Calculated properties

DFT-r2SCAN gives alpha-Cu(NO3)2 a net spin moment of 0.0 μB/atom.
DFT-r2SCAN gives As4 Cu1 Rh3 Sr2 (space group P-4m2) a formation enthalpy of -0.8 eV/atom.
DFT-r2SCAN predicts that Ba1 In1 Sr2 (space group P4mm) (remark: metallic, and in good metals electrons carry most of the heat) has a bulk/shear modulus ratio of 1.41, a longitudinal wave speed c_L of 2.89 km s⁻¹, a transverse wave speed c_T of 1.74 km s⁻¹, an average speed of sound of 1.93 km s⁻¹, a Θ_D of 158 K and a theoretical minimum κ_L of 0.27 W/(m K).
DFT-r2SCAN predicts that ordered Cs1.5Na0.5ZnSn (space group Pm) has a Zn–Sn nearest-neighbor distance of 2.58 Å, a Na–Sn nearest-neighbor distance of 3.50 Å, a Cs–Sn nearest-neighbor distance of 3.70 Å, a d_NN(Cs–Cs) of 3.90 Å and a Cs–Zn nearest-neighbor distance of 3.93 Å.
r2SCAN with HSE06 band edges gives Li on Sr's site in Sr6CaZr(BO3)6 (space group R-3) (remark: further charges may be stable) an unpaired-spin count for q = 0 of 1 and an unpaired-spin count for q = -1 of 0.00.
r2SCAN with HSE06 band edges gives Ni incorporated on the Ti sublattice (NiTi) in Ruddlesden-Popper Ca3Ti2O7 (in the growth limit that most favours this defect) a formation energy at the VBM for charge state +1 of 0.46 eV, a formation energy at the VBM for charge state -1 of 2.50 eV and a formation energy at the VBM for charge state -2 of 4.70 eV.
DFT-HSE06 predicts that Ga substituting for In (site 3 of 4) in In4Sn3O12 (space group P1) (1 in 8) has a theoretical widest band gap in the vicinity of the Fermi level of 2.924 eV and a theoretical occupied-unoccupied gap of 2.924 eV. When In4Sn3O12 (alloy, R-3) is measured, the optical gap is 3.8 eV (film, UV absorption edge).
HSE06 + SOC predicts that electron transport in O5 V2 (space group C2/m) has a Seebeck coefficient at 900 K and a carrier concentration of 1e+18 cm⁻³ of -775 μV K⁻¹, a Seebeck coefficient at 900 K and a carrier concentration of 1e+19 cm⁻³ of -576 μV K⁻¹, a Seebeck coefficient at 900 K and a carrier concentration of 1e+20 cm⁻³ of -379 μV K⁻¹ and a Seebeck coefficient at 900 K and a carrier concentration of 1e+21 cm⁻³ of -185 μV K⁻¹.
r2SCAN+U gives O12 Pb1 Pu3 Tl2 (space group P-1) a formation enthalpy of -2.0 eV/atom.
DFT-r2SCAN predicts that Ba8 Ge2 Zn1 (space group C2/m) has a relative change in magnetic moment per unit volumetric strain, (dM/M)/(dV/V) of 0.57 and a K of 14.9 GPa.
DFT-r2SCAN predicts that Pt5Al (space group C2/m) has a resistivity × MFP, worst axis of 13.6 ×10⁻¹⁶ Ω m².
DFT-r2SCAN gives C28 N1 Nb7 Zr21 (space group P1) (spin-restricted) a mass per unit volume of 6.81 g cm⁻³, a crystal binding energy relative to isolated atoms of 7.60 eV/atom and a total density of states (TDOS) at E_F of 0.23 per eV per atom.
RPA@r2SCAN gives Br3 Cs1 (space group R-3m) a formation enthalpy of -1.1 eV/atom. Experimentally, Br3 Cs1 (Pnma) has a formation enthalpy of -432.6 kJ/mol (298.15 K, National Bureau of Standards evaluation of measurements).
DFT-r2SCAN predicts that Ga2 Zn3 Zr3 (space group Cmcm) has an electric field gradient (EFG) V_zz at gallium nuclei of 5.13 ×10²¹ V/m², a η of the EFG at Ga of 0.24, a magnitude of the Ga quadrupole coupling constant of 21.2 MHz and a highest nuclear quadrupole resonance frequency of gallium of 10.7 MHz.
DFT-r2SCAN predicts that B2 Hf1 Ni2 (space group C2/c) has a B_0 of 236 GPa.
DFT-r2SCAN predicts that Mg2 Pd3 Zr1 (space group P4/mmm) has a cell volume per atom of 17 Å³/atom.
r2SCAN with HSE06 band edges predicts that a vacant Y site (VY) in A-type Y2O3 (space group P-3m1) (in the growth limit that most favours this defect) (remark: further charges may be stable) has a defect formation energy at mid-gap of 0.50 eV.
DFT-r2SCAN predicts that Ge1 Mn2 Pd5 (space group Pbam) has a 4p-projected electron count per Ge site in the occupied bands of 2.9 and an E_F-referenced center of mass of the occupied Ge 4p partial DOS of -4.39 eV.
r2SCAN+rVV10 gives Cs1 Po2 Ti1 (space group C2/c) an electric field gradient (EFG) V_zz at cesium nuclei of 1.70 ×10²¹ V/m², a η of the EFG at Cs of 0.70, a magnitude of the Cs quadrupole coupling constant of 0.141 MHz, a highest nuclear quadrupole resonance frequency of cesium of 0.029 MHz, an electric field gradient (EFG) V_zz at titanium nuclei of -3.02 ×10²¹ V/m² and a η of the EFG at Ti of 0.06.
DFT-HSE06 predicts that a (210)-oriented surface of Be1 Te4 Zn3 (space group P-43m) (terminated by a half layer of Zn, with Te, Zn (out of ZnBe) and Te beneath, from the bulk band edges) has a surface electron affinity of 2.4 eV.
DFT-r2SCAN predicts that B1 Ni3 Y1 Zn1 (space group P6/mmm) has a ħω_p of 3.71 eV, a r.m.s. Fermi speed of 4.34 ×10⁵ m/s, a ρλ of 17.2 ×10⁻¹⁶ Ω m², a smallest principal plasma frequency of 3.12 eV, a highest plasma frequency ω_p in any direction of 4.68 eV and a resistivity × MFP along the best axis of 13.8 ×10⁻¹⁶ Ω m².
r2SCAN+rVV10 with HSE06 band edges predicts that Hf incorporated on the Zn sublattice (HfZn) in Te1 Zn1 has an E_ZPL (electron capture, initial charge +2) of 1.34 eV, a relaxation energy for electron capture in charge state +2 of 0.15 eV, a mean energy of the phonons coupled to electron capture by a center of charge +2 of 19 meV and an emission peak energy for radiative electron capture in charge state +2 of 1.19 eV.
r2SCAN+rVV10 with HSE06 band edges predicts that F incorporated on the O sublattice (FO) in litharge (PbO) (in the growth limit that most favours this defect) (remark: further charges may be stable) has a formation energy at the VBM for charge state +1 of -1.04 eV and a formation energy at the VBM for charge state 0 of 0.83 eV.
DFT-r2SCAN gives Y2AcS4 (space group Cmcm) a resistivity × MFP, worst axis of 99.4 ×10⁻¹⁶ Ω m².